Calculated properties

With r²SCAN, we obtain for Ti4Pt4Ge3Si (Amm2) (remark: without LO-TO splitting) a highest Γ-point phonon frequency of 333 cm-1.
Calculations on In1 La1 S2 (R-3m) with PET-MAD-S 1.6 (machine-learned potential) (remark: without LO-TO splitting) yield a highest Γ-point phonon frequency of 234 cm-1.
Calculations on C3 La2 N6 (C2/m) with r²SCAN (remark: without LO-TO splitting) yield a highest Γ-point phonon frequency of 2063 cm-1. Experiment gives C3 La2 N6 (C2/c) a highest zone-centre phonon of 2029 cm⁻¹ (powder, FT-IR in KBr pellet).
With r²SCAN, we obtain for Ba4 O5 Pb1 (I4) ((001)-plane biaxial strain: +1%) (remark: without LO-TO splitting) a highest Γ-point phonon frequency of 402 cm-1.
With r²SCAN+rVV10, we obtain for Ag2 K1 Nb1 Se4 (Ama2) (remark: has imaginary modes; without LO-TO splitting) a highest Γ-point phonon frequency of 316 cm-1.
Calculations on Ag1 Fr1 Hg1 S2 (I-4m2) with r²SCAN (remark: without LO-TO splitting) yield a highest Γ-point phonon frequency of 239 cm-1.
Calculations on Ba1 Hg1 Sb2 (P4/nmm) with MACE-MPA-0 (machine-learned potential) (remark: doubtful: it relaxed to a cell whose proportions differ from the given one's by over 8%; without LO-TO splitting) yield a highest Γ-point phonon frequency of 116 cm-1.
With SevenNet-0 (machine-learned potential), we obtain for Cr1 F6 Pb1 (R-3) (remark: doubtful: it relaxed to a cell whose proportions differ from the given one's by over 8%; without LO-TO splitting) a highest Γ-point phonon frequency of 419 cm-1.